Computed values

compound & space group & theory & result & experiment \\
\hline
La3Lu2Ga3O12 & Ia-3d & DFT-r2SCAN & G-modulus 68 GPa; Young's modulus E 177 GPa & - \\
Ga2Mg4Pd & No. 65 & DFT-r2SCAN & G-modulus 43.2 GPa; Young's modulus E 106 GPa; lateral contraction ratio ν 0.22; mass density 4.33 g/cm³; B 64.0 GPa; universal elastic anisotropy index 0.31 & - \\
alpha-Zn2V2O7 & C2/c & DFT-r2SCAN & G-modulus 32 GPa; Young's modulus E 81 GPa & - \\
Co3Ni2 & No. 166 & DFT-r2SCAN & G-modulus 105 GPa; Young's modulus E 271 GPa; lateral contraction ratio ν 0.29; mass density 9.17 g/cm³; B 218 GPa; universal elastic anisotropy index 1.3 & - \\
La2MgNi4Si3 & No. 115 & DFT-r2SCAN & G-modulus 45.0 GPa; Young's modulus E 119 GPa; lateral contraction ratio ν 0.33; mass density 6.18 g/cm³; B 115 GPa; universal elastic anisotropy index 0.62 & - \\
Au5CdLa & No. 119 & DFT-r2SCAN & G-modulus 25 GPa; Young's modulus E 70 GPa & - \\
Cr4MoV5 & No. 123 & DFT-r2SCAN & G-modulus 64.7 GPa; Young's modulus E 169 GPa; lateral contraction ratio ν 0.31; mass density 7.09 g/cm³; B 145 GPa; universal elastic anisotropy index 1.0 & - \\
CaNiSi & No. 14 & DFT-r2SCAN & G-modulus 33.1 GPa; Young's modulus E 83.8 GPa; lateral contraction ratio ν 0.26; mass density 3.79 g/cm³; B 57.5 GPa; universal elastic anisotropy index 0.89 & - \\
Ho2Mg3Ni2 & No. 65 & DFT-r2SCAN & G-modulus 27 GPa; Young's modulus E 70 GPa & - \\
K2NiF4-type calcium orthogermanate & No. 139 & DFT-r2SCAN & G-modulus 96.2 GPa; Young's modulus E 239 GPa; lateral contraction ratio ν 0.24; mass density 4.42 g/cm³; B 155 GPa; universal elastic anisotropy index 0.04 & density = 4.42 g/cm³ (K2NiF4 type, 298 K, X-ray density, X-ray powder diffraction) \\
Fe3O8Pa & No. 65 & r2SCAN+U & G-modulus 69 GPa; Young's modulus E 180 GPa & - \\
GeNb2 & No. 139 & DFT-PBEsol & G-modulus 47 GPa; Young's modulus E 131 GPa & - \\
N3Sr3Ta & No. 176 & DFT-r2SCAN & G-modulus 21.4 GPa; Young's modulus E 57.8 GPa; lateral contraction ratio ν 0.35; mass density 5.44 g/cm³; B 63.2 GPa; universal elastic anisotropy index 4.0 & - \\
LiSr4Si4N8F & P4nc & DFT-r2SCAN & G-modulus 88.7 GPa; Young's modulus E 217 GPa; lateral contraction ratio ν 0.23; mass density 4.18 g/cm³; B 131 GPa; universal elastic anisotropy index 0.18 & - \\
Br6Cu2Tc & No. 148 & DFT-r2SCAN & G-modulus 8 GPa; Young's modulus E 19 GPa & - \\
thiourea phase V (CH4N2S) & - & r2SCAN+rVV10 & G-modulus 5.3 GPa; Young's modulus E 13.9 GPa; lateral contraction ratio ν 0.31; mass density 1.53 g/cm³; B 12.1 GPa; universal elastic anisotropy index 4.9 & bulk modulus = 8 GPa (single crystal, 293 K, from the Brillouin elastic constants of Benoit & Chapelle) \\
F7Rb2Te & No. 15 & DFT-r2SCAN & G-modulus 6 GPa; Young's modulus E 14 GPa & - \\
CaPbPt & No. 62 & DFT-r2SCAN & G-modulus 20.7 GPa; Young's modulus E 56.8 GPa; lateral contraction ratio ν 0.37; mass density 10.4 g/cm³; B 70.0 GPa; universal elastic anisotropy index 0.62 & - \\
Cl6NaRb3Sr & No. 167 & r2SCAN+rVV10 & G-modulus 10 GPa; Young's modulus E 26 GPa & - \\
AgFePt2 & No. 123 & DFT-r2SCAN & G-modulus 63.0 GPa; Young's modulus E 169 GPa; lateral contraction ratio ν 0.34; mass density 15.2 g/cm³; B 182 GPa; universal elastic anisotropy index 0.62 & - \\
AlAs2Sc6 & No. 189 & DFT-r2SCAN & G-modulus 48.5 GPa; Young's modulus E 121 GPa; lateral contraction ratio ν 0.25; mass density 3.92 g/cm³; B 79.4 GPa; universal elastic anisotropy index 0.07 & - \\
Lu2O11Ti4 & No. 15 & DFT-r2SCAN & G-modulus 69.9 GPa; Young's modulus E 184 GPa; lateral contraction ratio ν 0.32; mass density 6.04 g/cm³; B 167 GPa; universal elastic anisotropy index 0.17 & - \\
bixbyite In2O3 & Ia-3 & DFT-r2SCAN & G-modulus 64.4 GPa; Young's modulus E 172 GPa; lateral contraction ratio ν 0.33; mass density 7.04 g/cm³; B 169 GPa; universal elastic anisotropy index 0.00 & density = 7.18 g/cm³ (cubic, 298 K), bulk modulus = 184 GPa (powder, synchrotron XRD in diamond anvil cell at room temperature); In2O3 (phase not stated): Young's modulus = 160.03 GPa (film, 298 K, crystallised by plasma bombardment at -800 V bias, on glass, 30 nm indentation depth, nanoindentation) \\
Sc4Pd2AgAu & R-3m & DFT-r2SCAN & G-modulus 32.4 GPa; Young's modulus E 88.6 GPa; lateral contraction ratio ν 0.37; mass density 7.73 g/cm³; B 111 GPa; universal elastic anisotropy index 0.12 & - \\
BaCr2MgO8 & No. 164 & DFT-r2SCAN & G-modulus 28.6 GPa; Young's modulus E 74.8 GPa; lateral contraction ratio ν 0.31; mass density 3.52 g/cm³; B 63.0 GPa; universal elastic anisotropy index 0.61 & - \\
Co2PS3 & No. 4 & DFT-r2SCAN & G-modulus 96 GPa; Young's modulus E 232 GPa & - \\
As2BaO6 & No. 15 & r2SCAN+rVV10 & G-modulus 39 GPa; Young's modulus E 99 GPa & - \\
B12H18N2Na2 & No. 164 & r2SCAN+rVV10 & G-modulus 6.0 GPa; Young's modulus E 16.1 GPa; lateral contraction ratio ν 0.34; mass density 1.19 g/cm³; B 16.9 GPa; universal elastic anisotropy index 1.4 & - \\
Ti3IrTe6 & R-3 & DFT-r2SCAN & G-modulus 40.9 GPa; Young's modulus E 98.7 GPa; lateral contraction ratio ν 0.21; mass density 7.48 g/cm³; B 55.7 GPa; universal elastic anisotropy index 0.38 & - \\
HfO8Ti3 & No. 115 & r2SCAN+U & G-modulus 53 GPa; Young's modulus E 146 GPa & - \\
GeInS3 & No. 12 & r2SCAN+rVV10 & G-modulus 17.7 GPa; Young's modulus E 45.2 GPa; lateral contraction ratio ν 0.27; mass density 4.16 g/cm³; B 28.9 GPa; universal elastic anisotropy index 2.7 & - \\
AlHf4N5 & No. 156 & DFT-r2SCAN & G-modulus 136 GPa; Young's modulus E 346 GPa & - \\